Simulation summary

Task: estimate the r2SCAN+rVV10 result for C4 I15 La10 (space group P-1, triclinic).
Answer: electrons per atom (filled shells, La 5d) 2.0, electrons per atom (filled shells, La 4f) 0.2, band centre from the Fermi level (filled shells, La 4f) -3.01 eV, electrons per atom (filled shells, C 2p) 3.0, electrons per atom (filled shells, I 5p) 5.2 and band centre from the Fermi level (filled shells, I 5p) -4.33 eV

Q: What does r²SCAN give for La2 Mg1 O6 Pd1 (space group P21/c, monoclinic) (T = 300 K)?
A: The lattice thermal conductivity is 4.7 W/(m K), the isotopically pure lattice thermal conductivity is 4.7 W/(m K), the lattice thermal conductivity in 100 nm grains is 3.0 W/(m K), the lattice thermal diffusivity is 1.7 mm²/s, the isochoric heat capacity is 2.67 MJ/(m³ K) and the heat capacity weighted anharmonic linewidth percent of frequency is 2.2.

Task: estimate the r2SCAN+U result for Co1 O6 Po1 Zn2 (space group C2/c, monoclinic).
Answer: volume 12.1 Å³/atom

Task: estimate the r²SCAN result for Sc2ZnAl3 (space group P63/mmc).
Answer: volume 17.6 Å³/atom

Q: What does r2SCAN with HSE06 band edges give for O vacancy in pyrochlore Sc2Si2O7 (space group Fd-3m) (site 48f at 0.43 0.12 0.12, in the growth that favours it most) (remark: further charges may be stable)?
A: The formation energy with Fermi level at valence band top (charge +2) is -5.85 eV, the formation energy with Fermi level at valence band top (charge +1) is -1.78 eV and the formation energy with Fermi level at valence band top (charge 0) is 2.30 eV.

Q: What does r2SCAN with HSE06 band edges give for vanadium incorporated on the Zn sublattice in clinopyroxene CaZnGe2O6 (remark: further charges may be stable)?
A: The transition level above valence band (+3/+2) is 0.72 eV, the transition level below conduction band (+3/+2) is 3.78 eV, the transition level above valence band (+2/+1) is 1.91 eV, the transition level below conduction band (+2/+1) is 2.59 eV, the transition level above valence band (+1/0) is 3.82 eV and the transition level below conduction band (+1/0) is 0.68 eV.

Task: estimate the r²SCAN result for Hf1 Nb2 Re3 (space group P4/mmm, tetragonal).
Answer: wavelength (dip in reflectance) 440 nm and reflectance (dip in reflectance) 51 %

Q: What does r²SCAN give for Al1 Co1 Nb1 (space group Amm2, orthorhombic)?
A: The volume is 14.1 Å³/atom.

Q: What does HSE06 give for zinc azide (space group P21/c, monoclinic)?
A: The theoretical band gap is 4.91 eV.

Task: estimate the r²SCAN result for Co2 Mg1 Sn4 (space group R-3m, rhombohedral) (remark: metallic, and in good metals electrons carry most of the heat).
Answer: bulk over shear modulus 1.88, longitudinal sound speed 4.43 km/s, transverse sound speed 2.47 km/s, mean sound speed 2.75 km/s, Debye temperature 301 K and minimum lattice thermal conductivity 0.70 W/(m K)

Task: estimate the LDA result for TiNi5 (space group Cmmm).
Answer: formation energy -0.35 eV/atom

Task: estimate the HSE06 result for Am2 Co1 Ra1 S5 (space group I4/mcm, tetragonal).
Answer: theoretical least direct gap 1.14 eV

Q: What does r²SCAN give for sodium metathioborate (space group R-3c, rhombohedral)?
A: The rms displacement along one axis at 0 K (Na) is 0.085 Å, the rms displacement along one axis at 0 K (B) is 0.066 Å and the rms displacement along one axis at 0 K (S) is 0.064 Å.

Experimentally, Al (fcc, Fm-3m) has a mean surface energy of 1.1 J/m².
Q: What does HSE06 give for the hcp aluminum (10-11) surface (thickness t = 10.9 Å) (remark: doubtful: it includes the strain energy of another functional's geometry)?
A: The surface energy is 0.92 J/m2.

Q: What does r²SCAN give for Cr1 Pd6 V1 (space group P4/mmm, tetragonal)?
A: The mean Bader basin volume (V) is 10.1 Å³, the mean Bader basin volume (Cr) is 10.9 Å³ and the mean Bader basin volume (Pd) is 16.1 Å³.

Task: estimate the r²SCAN result for Be1 Se2 Zn1 (space group R3m, rhombohedral).
Answer: formation energy -0.85 eV/atom

Task: estimate the r2SCAN+U+rVV10 shifted to the HSE06 gap result for Tl2VI2Br4 (space group Immm).
Answer: theoretical onset above band gap 0.19 eV, onset of direct absorption at 10 per μm 1.58 eV, direct absorption at 589 nm 12 per μm and efficiency of an ideal solar cell 0.5 μm thick by direct absorption 28.7 %

Q: What does r²SCAN give for Ni2GeSi3 (space group R3m)?
A: The density is 5.59 g/cm³, the energy above competing phases is 69 meV/atom, the cohesive energy is 4.80 eV/atom and the states at Fermi level is 0.28 per eV per atom.

As measured, SrF2 (Fm-3m) has a shear modulus of 35 GPa (298 K, ultrasonic pulse superposition), a Young's modulus of 89.91 GPa (single crystal), a Poisson's ratio of 0.29 (cubic, 293 K, polycrystal average from single-crystal data), a density of 4.18 g/cm³ (CaF2 type) and a bulk modulus of 71.37 GPa (298 K, ultrasonic pulse superposition).
Q: What does r²SCAN give for cubic SrF2 (space group Fm-3m)?
A: The shear modulus is 35.5 GPa, the Young's modulus is 92.0 GPa, the Poisson ratio is 0.29, the density is 4.30 g/cm³, the hydrostatic bulk modulus is 74.4 GPa and the universal anisotropy index is 0.04.

Q: What does r2SCAN+U and r2SCAN+U+rVV10 give for CdI2-type nickel dioxide?
A: The highest polar longitudinal frequency is 698 cm-1.

Task: estimate the r2SCAN+rVV10 result for C14H4N4O2S2 (space group P21/c, monoclinic).
Answer: mean Bader basin volume (C) 9.0 Å³, mean Bader basin volume (H) 5.9 Å³, mean Bader basin volume (O) 17.9 Å³, mean Bader basin volume (N) 15.2 Å³ and mean Bader basin volume (S) 18.4 Å³

Task: estimate the r2SCAN+U result for Ba2AgPuO6 (space group I4/m).
Answer: volume 15.9 Å³/atom

Task: estimate the PBEsol result for Ir1 Mn1 Zn2 (space group I4/mmm, tetragonal).
Answer: electron phonon coupling lambda (carriers by spin, minority) 0.73 and transport electron phonon coupling (carriers by spin, minority) 0.75

Q: What does HSE06 give for a V_Ga center in Ag2 Cd1 Ga2 S8 Zn3 (space group P1, triclinic) (crystallographic site 1a located at 0.49, 0.34, 1.0)?
A: The transition level above valence band (+3/+2) is 0.06 eV, the transition level below conduction band (+3/+2) is 2.60 eV, the transition level above valence band (+2/+1) is 0.27 eV, the transition level below conduction band (+2/+1) is 2.39 eV, the transition level above valence band (+1/-1) is 1.07 eV and the transition level below conduction band (+1/-1) is 1.60 eV.